First ionisation energy
- rhodium: 7.46 eV
- thallium: 6.11 eV
- polonium: 8.42 eV
- tantalum: 7.55 eV